Task: estimate the r2SCAN with HSE06 band edges result for a vacant boron site (VB) in orthorhombic MgB2C2 [Cmce, No. 64] (site 8f at 0 0.09 0.22, in the growth that favours it most) (remark: further charges may be stable).
Answer: formation energy with Fermi level at valence band top (charge +3) 1.78 eV, formation energy with Fermi level at valence band top (charge +2) 2.51 eV, formation energy with Fermi level at valence band top (charge +1) 3.52 eV, formation energy with Fermi level at valence band top (charge 0) 4.34 eV, formation energy with Fermi level at valence band top (charge -1) 5.28 eV and formation energy with Fermi level at valence band top (charge -2) 6.97 eV

Q: What does r²SCAN give for trigonal ZrAu6Al2 [P-3m1, No. 164]?
A: The permittivity at 633 nm (ε1) is -3.8 and the permittivity at 633 nm (ε2) is 15.

Task: estimate the r2SCAN+rVV10 result for monoclinic Fr2K3H5 [C2/m, No. 12].
Answer: distance to the next valence band 0.21 eV

In experiments on SbAs (alloy, R3m), the electronic permittivity is 41.6 (Drude fit to room-temperature infrared reflectivity).
Task: estimate the r2SCAN+rVV10 shifted to the HSE06 gap result for cubic SbAs [P213, No. 198].
Answer: refractive index at long wavelengths 4.65, electronic permittivity 21.6, refractive index at 589 nm 5.33, onset of direct absorption at 1 per μm 1.44 eV, calculated onset above band gap 0.60 eV and onset of direct absorption at 10 per μm 1.51 eV